DFT results

[r2SCAN+U shifted to the HSE06 gap] Ba3PaV2O9 (Cm): refractive index at 589 nm for light polarized along c = 2.97, index of refraction along b at a wavelength of 589 nm = 3.47, real part of the refractive index for E ∥ a at 589 nm = 4.05
[r2SCAN shifted to the HSE06 gap] γ-TeO2 (P212121): real part of the refractive index for E ∥ a at 589 nm = 2.16, index of refraction along b at a wavelength of 589 nm = 2.15, refractive index at 589 nm for light polarized along c = 2.23 [measured: TeO2 (P41212): refractive index = 2.26 (in the basal plane), refractive index = 2.348 (for light of 1,060 nm polarised along c)]
[r2SCAN+rVV10 shifted to the HSE06 gap] GdAlCl6 (#5): index of refraction at 589 nm for light polarized perpendicular to the ab-plane = 1.72, real part of the refractive index for E ∥ a at 589 nm = 1.77, index of refraction along b at a wavelength of 589 nm = 1.77
[r2SCAN+rVV10 shifted to the HSE06 gap] C15H16N2OS (#4): index of refraction along b at a wavelength of 589 nm = 1.79, refractive index at 589 nm for light polarized at 19° to a = 1.80, index of refraction at 589 nm for light polarized 19° from the c-axis = 1.90
[r2SCAN shifted to the HSE06 gap] Sr2DyCu2GaO7 (#46): real part of the refractive index for E ∥ a at 589 nm = 1.94, index of refraction along b at a wavelength of 589 nm = 2.37, refractive index at 589 nm for light polarized along c = 2.35
[r2SCAN+U shifted to the HSE06 gap] MgCr2O(PO4)2 (#62): real part of the refractive index for E ∥ a at 589 nm = 1.82, index of refraction along b at a wavelength of 589 nm = 1.82, refractive index at 589 nm for light polarized along c = 1.77
[r2SCAN+rVV10 shifted to the HSE06 gap] C10H16N8O3 (I41): refractive index at 589 nm (E ⊥ c) = 1.87, refractive index at 589 nm for light polarized along c = 1.60
[r2SCAN+rVV10 shifted to the HSE06 gap] C9H16O3 (#4): index of refraction at 589 nm for light polarized 38° from the c-axis = 1.55, index of refraction along b at a wavelength of 589 nm = 1.57, refractive index at 589 nm for light polarized at 49° to a = 1.61
[r2SCAN shifted to the HSE06 gap] Sr2InTaO6 (#12): index of refraction along b at a wavelength of 589 nm = 2.00, refractive index at 589 nm nearly normal to the bc plane = 2.00, index of refraction at 589 nm for light polarized 10° from the c-axis = 2.02
[r2SCAN shifted to the HSE06 gap] CaYAgSe3 (#63): real part of the refractive index for E ∥ a at 589 nm = 2.86, index of refraction along b at a wavelength of 589 nm = 2.85, refractive index at 589 nm for light polarized along c = 2.81
[r2SCAN+U shifted to the HSE06 gap] MgMn4O8 (#166): refractive index at 589 nm (E ⊥ c) = 2.46, refractive index at 589 nm for light polarized along c = 2.18
[r2SCAN+rVV10 shifted to the HSE06 gap] C8H6BrNS2 (P21): index of refraction along b at a wavelength of 589 nm = 1.72, refractive index at 589 nm nearly normal to the bc plane = 1.96, index of refraction at 589 nm for light polarized 5° from the c-axis = 2.39
[r2SCAN shifted to the HSE06 gap+SOC] KPbCl3 (#63): real part of the refractive index for E ∥ a at 589 nm = 1.99, index of refraction along b at a wavelength of 589 nm = 1.96, refractive index at 589 nm for light polarized along c = 2.00
[r2SCAN+rVV10 shifted to the HSE06 gap] Tl2PuI4Br2 (#12): refractive index at 589 nm for light polarized at 13° to a = 2.28, index of refraction along b at a wavelength of 589 nm = 2.31, index of refraction at 589 nm for light polarized 25° from the c-axis = 2.56
[r2SCAN+rVV10 shifted to the HSE06 gap] Rb3InBi2 (#72): real part of the refractive index for E ∥ a at 589 nm = 2.88, index of refraction along b at a wavelength of 589 nm = 2.93, refractive index at 589 nm for light polarized along c = 3.56
[r2SCAN+rVV10 shifted to the HSE06 gap] Bi4O4ICl3 (#99): refractive index at 589 nm (E ⊥ c) = 2.62, refractive index at 589 nm for light polarized along c = 2.42
[r2SCAN shifted to the HSE06 gap] lanthanum tantalate (LaTaO4) (#13): index of refraction at 589 nm for light polarized 16° from the c-axis = 2.02, index of refraction along b at a wavelength of 589 nm = 2.05, refractive index at 589 nm for light polarized at 23° to a = 2.15
[r2SCAN+rVV10 shifted to the HSE06 gap] C12H28B10Si2 (C2/m): index of refraction at 589 nm for light polarized 4° from the c-axis = 1.65, index of refraction along b at a wavelength of 589 nm = 1.65, refractive index at 589 nm nearly normal to the bc plane = 1.88
[r2SCAN+rVV10 shifted to the HSE06 gap] PdGa2Br6Cl2 (C2/m): index of refraction at 589 nm for light polarized 36° from the c-axis = 1.88, index of refraction along b at a wavelength of 589 nm = 2.06, refractive index at 589 nm for light polarized at 39° to a = 2.22
[r2SCAN+rVV10 shifted to the HSE06 gap] YPS4 (C2/m): index of refraction at 589 nm for light polarized 23° from the c-axis = 2.29, index of refraction along b at a wavelength of 589 nm = 2.38, refractive index at 589 nm for light polarized at 20° to a = 2.44
[r2SCAN shifted to the HSE06 gap] RbAlTi3O8 (#8): refractive index at 589 nm nearly normal to the bc plane = 2.12, index of refraction at 589 nm for light polarized 9° from the c-axis = 2.15, index of refraction along b at a wavelength of 589 nm = 2.27
[r2SCAN+U shifted to the HSE06 gap] nickel titanate (NiTiO3) (#161): refractive index at 589 nm (E ⊥ c) = 2.39, refractive index at 589 nm for light polarized along c = 2.26
[r2SCAN+U+rVV10 shifted to the HSE06 gap] K2CaMnCl6 (#148): refractive index at 589 nm (E ⊥ c) = 1.70, refractive index at 589 nm for light polarized along c = 1.68
[r2SCAN shifted to the HSE06 gap] ScAmO3 (#62): real part of the refractive index for E ∥ a at 589 nm = 2.19, index of refraction along b at a wavelength of 589 nm = 2.30, refractive index at 589 nm for light polarized along c = 2.23